Simulation summary

CrFe2ZnN (space group P4/mmm) / PBEsol+DMFT / Sommerfeld coefficient: 79.65 mJ/(mol K²)
Rb3Sr2UO6 (space group C2/m) / r2SCAN+U / constant-volume heat capacity at 50 K: 78 J/(mol K) / constant-volume heat capacity at 100 K: 154 J/(mol K) / constant-volume heat capacity at 200 K: 235 J/(mol K) / constant-volume heat capacity at 298 K: 265 J/(mol K) / constant-volume heat capacity at 600 K: 290 J/(mol K) / constant-volume heat capacity at 1000 K: 296 J/(mol K)
TiV₂W (space group #225) / DFT (r2SCAN) / E_hull: 24 meV/atom / crystal binding energy relative to isolated atoms: 5.52 eV/atom / N(EF): 0.93 per eV per atom / Sommerfeld parameter γ from the bare DOS at EF: 8.80 mJ/(mol K²) / D_calc: 9.23 g/cm3 / heat of formation with spin-orbit effects included: -0.016 eV/atom
(0001)-oriented CoNi₂Al₂ surface (space group #166), 9.7 Å film / PBEsol+DMFT / Sommerfeld coefficient: 14.485 mJ/(mol K²)
Ba₂Bi₂O₂Se₃ (space group #12) / r2SCAN+rVV10 / entropy of lattice vibrations at 50 K: 60.3 J/(mol K) / entropy of lattice vibrations at 100 K: 149.4 J/(mol K) / entropy of lattice vibrations at 200 K: 272.7 J/(mol K) / entropy of lattice vibrations at 298 K: 353.7 J/(mol K) / entropy of lattice vibrations at 600 K: 504.9 J/(mol K) / entropy of lattice vibrations at 1000 K: 618.3 J/(mol K)
CaPdF₆ (space group #163) / DFT (r2SCAN) / constant-volume heat capacity at 50 K: 36.8 J/(mol K) / constant-volume heat capacity at 100 K: 81.6 J/(mol K) / constant-volume heat capacity at 200 K: 137.6 J/(mol K) / constant-volume heat capacity at 298 K: 163.2 J/(mol K) / constant-volume heat capacity at 600 K: 188.8 J/(mol K) / constant-volume heat capacity at 1000 K: 195.2 J/(mol K)
Zr6AuBi (space group Pm-3) / DFT (r2SCAN) / E_hull: 18 meV/atom / crystal binding energy relative to isolated atoms: 5.31 eV/atom / N(EF): 0.62 per eV per atom / Sommerfeld parameter γ from the bare DOS at EF: 11.60 mJ/(mol K²) / D_calc: 9.03 g/cm3 / heat of formation with spin-orbit effects included: -0.329 eV/atom
La2Ni2O5 (space group C2/c) / r2SCAN+U / entropy of lattice vibrations at 50 K: 16.2 J/(mol K) / entropy of lattice vibrations at 100 K: 57.6 J/(mol K) / entropy of lattice vibrations at 200 K: 141.3 J/(mol K) / entropy of lattice vibrations at 298 K: 208.8 J/(mol K) / entropy of lattice vibrations at 600 K: 348.3 J/(mol K) / entropy of lattice vibrations at 1000 K: 459.0 J/(mol K)
Mg2PdSi2 (space group P4/mbm) / DFT (r2SCAN) / E_hull: 43 meV/atom / crystal binding energy relative to isolated atoms: 3.73 eV/atom / N(EF): 0.30 per eV per atom / Sommerfeld parameter γ from the bare DOS at EF: 3.50 mJ/(mol K²) / D_calc: 4.19 g/cm3
Pd₂PtAl (space group #123) / PBEsol+DMFT / Sommerfeld coefficient: 5.468 mJ/(mol K²)
Cs₂PtH₄ (space group #136) / DFT (r2SCAN) / entropy of lattice vibrations at 50 K: 56.0 J/(mol K) / entropy of lattice vibrations at 100 K: 102.9 J/(mol K) / entropy of lattice vibrations at 200 K: 158.9 J/(mol K) / entropy of lattice vibrations at 298 K: 198.1 J/(mol K) / entropy of lattice vibrations at 600 K: 282.1 J/(mol K) / entropy of lattice vibrations at 1000 K: 357.0 J/(mol K)
Mn2TiSn (space group Fm-3m) / DFT (r2SCAN) / E_hull: 0.0 meV/atom / crystal binding energy relative to isolated atoms: 3.83 eV/atom / N(EF): 0.64 per eV per atom / Sommerfeld parameter γ from the bare DOS at EF: 6.00 mJ/(mol K²) / D_calc: 7.07 g/cm3 / heat of formation with spin-orbit effects included: -0.227 eV/atom
TiSe (space group #187) / PBEsol+DMFT / Sommerfeld coefficient: 1.014 mJ/(mol K²)
SrRu₂GeAs (space group #107) / PBEsol+DMFT / Sommerfeld coefficient: 6.205 mJ/(mol K²)
Sr₂CuNiN₂ (space group #47) / DFT (r2SCAN) / E_hull: 27 meV/atom / crystal binding energy relative to isolated atoms: 4.20 eV/atom / N(EF): 0.26 per eV per atom / Sommerfeld parameter γ from the bare DOS at EF: 3.72 mJ/(mol K²) / D_calc: 5.32 g/cm3
La2Pd4GaGe3 (space group P-4m2) / DFT (r2SCAN) / E_hull: 0.0 meV/atom / crystal binding energy relative to isolated atoms: 4.77 eV/atom / N(EF): 0.57 per eV per atom / Sommerfeld parameter γ from the bare DOS at EF: 13.4 mJ/(mol K²) / D_calc: 8.46 g/cm3
ZrTi7N8 (space group Fm-3m) / DFT (r2SCAN) / Cp(300 K): 312 J/(mol K) / specific heat c at T = 300 K: 0.580 kJ/(kg K) / electronic specific heat Cel: 5 J/(mol K)
La₈O₅N₃ (space group #166) / DFT (r2SCAN) / E_hull: 1 meV/atom / crystal binding energy relative to isolated atoms: 6.30 eV/atom / N(EF): 0.29 per eV per atom / Sommerfeld parameter γ from the bare DOS at EF: 10.7 mJ/(mol K²) / D_calc: 7.28 g/cm3
Gd2SCl4 (space group C2/c) / DFT (r2SCAN) / entropy of lattice vibrations at 50 K: 31.5 J/(mol K) / entropy of lattice vibrations at 100 K: 91.0 J/(mol K) / entropy of lattice vibrations at 200 K: 185.5 J/(mol K) / entropy of lattice vibrations at 298 K: 249.9 J/(mol K) / entropy of lattice vibrations at 600 K: 368.2 J/(mol K) / entropy of lattice vibrations at 1000 K: 456.4 J/(mol K)
SrAu₅Al₃ (space group #63) / DFT (r2SCAN) / E_hull: 47 meV/atom / crystal binding energy relative to isolated atoms: 3.83 eV/atom / N(EF): 0.34 per eV per atom / Sommerfeld parameter γ from the bare DOS at EF: 7.20 mJ/(mol K²) / D_calc: 10.52 g/cm3 / heat of formation with spin-orbit effects included: -0.554 eV/atom
C49 TiSi₂ (space group #63) / r2SCAN+DMFT at 600 K with a fixed double counting, paramagnetic / band gap of the paramagnetic state from DMFT: 0.0 eV / DMFT quasiparticle mass enhancement m*/mb: 1.11 / γ_DMFT per f.u.: 1.7 mJ/(mol K²) / largest instantaneous local magnetic moment along one axis from DMFT: 1.62 μB / largest long-lived local moment along one axis in paramagnetic DMFT: 0.05 μB; vs measured: band gap 0 eV (C49, metallic, no gap); TiSi2 (Fddd): Sommerfeld coefficient 3.36 mJ/(mol K²) (from 1.6 to 22 K, from the heat capacity, on a single crystal)
V₂SeS₃ (space group #12) / r2SCAN+rVV10 / E_hull: 61 meV/atom / crystal binding energy relative to isolated atoms: 4.62 eV/atom / N(EF): 0.19 per eV per atom / Sommerfeld parameter γ from the bare DOS at EF: 2.70 mJ/(mol K²) / D_calc: 4.06 g/cm3
Ba₂SrZn₂Ga₂ (space group #166) / r2SCAN+rVV10 / E_hull: 24 meV/atom / crystal binding energy relative to isolated atoms: 2.62 eV/atom / N(EF): 0.53 per eV per atom / Sommerfeld parameter γ from the bare DOS at EF: 8.75 mJ/(mol K²) / D_calc: 4.67 g/cm3
Nb₆FeRu₅ (space group #12) / DFT (r2SCAN) / E_hull: 65 meV/atom / crystal binding energy relative to isolated atoms: 6.44 eV/atom / N(EF): 0.92 per eV per atom / Sommerfeld parameter γ from the bare DOS at EF: 26.0 mJ/(mol K²) / D_calc: 9.92 g/cm3